Formula & Space group & Case & Theory & Remark & Result & experiment \\
\hline
Cs2PuI2Cl4 & No. 139 & - & r²SCAN+rVV10 shifted to the HSE06 gap & - & n∞ 1.87; electronic dielectric constant 3.51; index of refraction n for 589 nm light 1.96; optical anisotropy Δn in the long-wavelength limit 0.120; birefringence Δn at 589 nm 0.174; optical absorption edge at 1 μm⁻¹ (direct transitions only) 2.73 eV & - \\
As2Se3 & No. 164 & mobile electrons & HSE06 + spin-orbit coupling & - & S at carrier concentration 1e+18 cm⁻³ and T = 900 K -426 μV/K; S at carrier concentration 1e+19 cm⁻³ and T = 900 K -399 μV/K; S at carrier concentration 1e+20 cm⁻³ and T = 900 K -224 μV/K; S at carrier concentration 1e+21 cm⁻³ and T = 900 K -115 μV/K & - \\
CoSn2 & I4/mcm & (110) surface, ending in half a plane of Sn over Sn & DFT-r2SCAN & - & on-site magnetic moment μ of the outermost Co atoms 1.23 μ_B & - \\
Na3BiMg2O6 & No. 12 & at a temperature of 600 K & DFT-r2SCAN & - & frequency ω at which the normalized cumulative κL reaches 50% 80 cm-1; frequency ω at which the normalized cumulative κL reaches 90% 260 cm-1 & - \\
Cs2NpBr6 & No. 225 & - & r²SCAN+rVV10 & - & rms vibrational amplitude of cesium along a single axis at T = 0 K 0.054 Å; rms vibrational amplitude of neptunium along a single axis at T = 0 K 0.035 Å; rms vibrational amplitude of bromine along a single axis at T = 0 K 0.057 Å & - \\
BaSrHfSnO6 & No. 216 & mobile electrons & r²SCAN + spin-orbit coupling & - & (PF/τ)_max (300 K, abs(S) ≥ 100 μV/K) 2.5 ×10¹⁰ W/(m K² s); (PF/τ)_max (600 K, abs(S) ≥ 100 μV/K) 8.6 ×10¹⁰ W/(m K² s); (PF/τ)_max (900 K, abs(S) ≥ 100 μV/K) 39 ×10¹⁰ W/(m K² s) & - \\
Ba3Al4 & No. 71 & (100) surface, 11.4 Å slab & DFT-r2SCAN & - & density of states within about 0.2 eV of the Fermi energy 0.983 states/eV per atom & - \\
Mg3CuSn & No. 51 & - & DFT-r2SCAN & - & unscreened Drude ħω_p 6.58 eV; minimum Drude plasma frequency over polarization directions 5.49 eV; lowest bulk plasmon energy 12.07 eV; quasi-static Q_LSPR (−ε1/ε2) at 633 nm 0.97; percentage of solar radiation absorbed by an opaque slab 21 %; visible light transmission (VLT) through a 10 nm film 16 % & - \\
Rb2PdSe2 & No. 71 & at a temperature of 300 K & r²SCAN+rVV10 & - & median heat-carrier speed in the most thermally conductive direction 1.8 km/s; κ-weighted median phonon lifetime for transport along the most conductive direction 7.3 ps & - \\
CsK2Ag3C6 & No. 12 & - & HSE12 & - & calculated minimum vertical band gap 4.108 eV & - \\
amorphous C0.78H0.16Si0.06 (ρ = 2.163 g/cm³) & - & - & r²SCAN+rVV10 & a learned potential made the glass & elastic modulus 212 GPa; mean coordination number (MCN) 3.25; average nearest-neighbor bond length 1.528 Å; formation energy per atom 0.398 eV atom⁻¹; P 1.2 GPa & - \\
La2AgInSe5 & No. 62 & - & r²SCAN+rVV10 shifted to the HSE06 gap & - & refractive index na at 589 nm 3.51; refractive index at 589 nm for light polarized along b 3.36; nc(589 nm) 3.33 & - \\
SrHfSe3 & No. 140 & - & DFT-PBEsol & - & CBM effective mass 0.29 m_0 & - \\
KCaAs & No. 129 & - & PET-OMAD-S (machine-learned potential) & - & elastic stiffness c44 6.70 GPa; VRH Poisson's ratio 0.291; speed of sound (longitudinal, polycrystalline) 3.753 km/s; shear sound speed (polycrystalline) 2.037 km/s; elastic Debye temperature θD 211.9 K & - \\
orpiment (As2S3) & P21/c & - & SCAN & - & average volume per atom 24.9 Å^3/atom & volume = 23.14 Å³/atom (diffraction) \\
Sn7SSe5Te & No. 160 & - & DFT-PBEsol & - & lowest optical phonon frequency at Γ (imaginary shown as negative) 28.71 cm-1 & - \\
Sc2RuB6 & Pbam & - & DFT-r2SCAN & - & perceptual lightness L* 75; CIELAB red-green coordinate a* 3; colour coordinate b* -1; chroma (C*ab) 3 & - \\
VN on ZnTe(001) & - & - & r²SCAN with HSE06 band edges & this method failed a lab check: a barrier's change between two contacts on one III–V crystal; this method failed a lab check: a barrier's change between two nitrides or other such compounds on Si or Ge & electron Schottky barrier 1.66 eV; hole Schottky barrier 0.30 eV & - \\
Y3CuO6 & No. 2 & - & r²SCAN + spin-orbit coupling & The undoped crystal's own electrons and holes change the coefficient by 10 μV/K or more up to 10¹⁸ per cm³ at 900 K, and the second set's often at heavier doping and lower temperature too. Those values hang on the gap, and on giving electrons and holes the same relaxation time. r2SCAN usually makes a gap too narrow. HSE06 gives these bands a gap of 2.26 eV & intrinsic Seebeck coefficient along the direction of highest electrical conductivity at 600 K 292 μV/K; intrinsic Seebeck coefficient along the direction of highest electrical conductivity at 900 K 142 μV/K; thermoelectric power of the undoped crystal along its second-best conducting axis at 600 K -237 μV/K; thermoelectric power of the undoped crystal along its second-best conducting axis at 900 K -63 μV/K; intrinsic thermopower along the third most conductive direction at 600 K -440 μV/K; intrinsic thermopower along the third most conductive direction at 900 K 1 μV/K & - \\
Pb4N2Se & No. 63 & - & PET-OMat-S (machine-learned potential) & - & average volume per atom 23.3 Å^3/atom & - \\
Ta4Nb5Ru & No. 123 & - & DFT-r2SCAN & - & bulk elastic modulus 201 GPa & - \\
Ba3Mg2Sb4 & C2/m & - & r²SCAN + spin-orbit coupling & The undoped crystal's own electrons and holes change the coefficient by 10 μV/K or more up to 10²⁰ per cm³ at 300 K, up to 10²⁰ at 600 K and up to 10²⁰ at 900 K, and the second set's often at heavier doping and lower temperature too. Those values, of which some even have their sign reversed, hang on the overlap, and on giving electrons and holes the same relaxation time. r2SCAN can close a real gap. HSE06 gives these bands no gap & intrinsic electron or hole concentration at 300 K 5.3e+19 per cm³; intrinsic electron or hole concentration at 600 K 1e+20 per cm³; intrinsic electron or hole concentration at 900 K 1.5e+20 per cm³ & - \\
Ce5UN6 & No. 12 & - & DFT-HSE06 & - & largest sphere-integrated U moment magnitude 0.92 μ_B; largest sphere-integrated Ce moment magnitude 0.91 μ_B & - \\
CsGeTaS5 & No. 2 & biaxially strained by +1.2% in the (001) plane & DFT-r2SCAN & - & E_strained − E_unstrained 0.848 meV atom⁻¹; mean biaxial stress (tension positive) 0.472 GPa & - \\